| Compound | Symmetry | System | Functional | Remark | Electronic specific heat coefficient [mJ/(mol K²)] | expt. |
|---|---|---|---|---|---|---|
| AlCo3 | Pm-3m | +3% biaxial strain in the (001) plane | PBEsol+DMFT | - | 40.80 | - |
| Al₃Co₂ | I4/mmm | under 4.5 GPa pressure | PBEsol+DMFT | - | 18.130 | - |
| Fe₃W₂As | P6₃/mmc | - | PBEsol+DMFT | - | 43.014 | - |
| PtCo₂FeB₂ | Fmm2 | - | PBEsol+DMFT | - | 86.22 | - |
| BaRh3Zn2 | P6/mmm | - | PBEsol+DMFT | - | 12.708 | - |
| PtNi₂Ti | P4/mmm | under biaxial strain of +1.5% in the (001) plane | PBEsol+DMFT | - | 2.924 | - |
| ZnNi₄ | I4/m | (100)-oriented surface, 8.3-Å-thick slab | PBEsol+DMFT | - | 81.00 | - |
| Heusler GaRu₂Nb | Fm3̄m | - | PBEsol+DMFT | - | 0.544 | - |
| NiTeSe₄ | P1̄ | - | PBEsol+DMFT | - | 11.202 | - |
| NiPt₂Co | R3̄m | - | PBEsol+DMFT | - | 95.56 | - |
| InMo₄Ti | F4̄3m | - | PBEsol+DMFT | - | 13.122 | - |
| Ga₃CuIn₂O₆ | C2/m | under biaxial strain of -1.5% in the (001) plane | PBEsol+DMFT | - | 9.12 | - |
| Ru2NiAl3 | P4/mmm | - | PBEsol+DMFT | - | 7.764 | - |
| WV | P4/nmm | - | PBEsol+DMFT | - | 4.788 | - |
| Al4Fe2IrRh | P4/mmm | on the lattice of Ti4Fe2IrRh | PBEsol+DMFT | - | 25.944 | - |
| Zn₄FeSc₅ | P4/mmm | (110)-oriented surface, 4.6-Å-thick slab | PBEsol+DMFT | - | 39.92 | - |
| GaCoV₃Te₈ | R3m | - | PBEsol+DMFT | doubtful: the cell's symmetry or starting geometry may have kept it from a lower structure | 109.72 | - |
| WVSe₃Te | C2/m | - | PBEsol+DMFT | - | 13.566 | - |
| NbAs | P6̄m2 | - | PBEsol+DMFT | - | 0.870 | NbAs (I41md): Sommerfeld coefficient 0.09 mJ/(mol K²) (below 7 K, by thermal relaxation calorimetry, on three single crystals together) |
| CdRh₅ | P4/mmm | - | PBEsol+DMFT | - | 24.192 | - |
| Fe₂LaGe | P6₃/mmc | - | PBEsol+DMFT | - | 54.28 | - |
| Ti2VCN2 | I4/mmm | (110) surface, 8.3 Å film | PBEsol+DMFT | - | 9.504 | - |
| InNiSc₂ | P4/mmm | (110)-oriented surface, 4.5-Å-thick slab | PBEsol+DMFT | - | 7.388 | - |
| Co₄RuNb | F4̄3m | - | PBEsol+DMFT | - | 74.88 | - |
| Ni₄Cu₂Pt | P1̄ | - | PBEsol+DMFT | - | 71.82 | - |
| InNi₂CoSb | P6̄m2 | - | PBEsol+DMFT | - | 17.180 | - |
| NiPt₃ | P4/mmm | +0.8% uniaxial strain parallel to [001] | PBEsol+DMFT | - | 21.568 | - |
| TlFeSe2 | C2/m | - | PBEsol+DMFT | not the ground state | 8.532 | - |
| Zn₂Pt₂IrNiTa₂ | C222 | under biaxial strain of +0.8% in the (001) plane | PBEsol+DMFT | - | 17.840 | - |
| VHfSe₄ | P2₁/m | free-standing 2D crystal, 1-layer slab | PBEsol+DMFT | - | 25.350 | - |
| VZrSe₄ | P2/m | free-standing 2D crystal, 1-layer slab | PBEsol+DMFT | - | 26.352 | - |
| BiIn₅Ag₂Ni₂ | P3m1 | under biaxial strain of -1.5% in the (0001) plane | PBEsol+DMFT | - | 13.40 | - |